We ran vdW-DF-C09 on NaCl-type CdS (+3% uniaxial strain along [001]) and found that its lowest optical phonon at the zone centre (negative if imaginary) is 78.44 cm⁻¹.
We ran r2SCAN+rVV10 shifted to the HSE06 gap on FeKPuS$_3$ [P2$_1$/m, monoclinic] and found that its refractive index at 589 nm (at 32° from c) is 2.20, its refractive index at 589 nm (along b) is 3.33 and its refractive index at 589 nm (at 48° from a) is 3.99.
When Pd (+1.6% uniaxial strain along [111]) is calculated with DFT-r2SCAN, the density of states within about 0.2 eV of the Fermi level is 2.132 states/eV per atom, the mean Fermi velocity is 2.942 10⁵ m/s, the Drude plasma energy (mean over directions) is 7.341 eV, the Drude plasma energy (in the basal plane) is 7.488 eV, the Drude plasma energy (along c) is 7.037 eV and the resistivity times mean free path, ρλ (mean over directions) is 4.470 10⁻¹⁶ Ω m². As measured, unstrained Pd (Fm-3m) has a plasma energy of 5.46 eV (Drude fit by eye to infrared optical constants) and a plasma energy of 6.5 eV (crystalline, Drude range up to 0.16 eV, damping 0.16 eV, optical).
When Cs$_2$NdTbTe$_4$ [P$\bar{3}$m1, trigonal] is calculated with DFT-HSE06 (remark: 4f levels left out), the calculated band gap is 1.89 eV.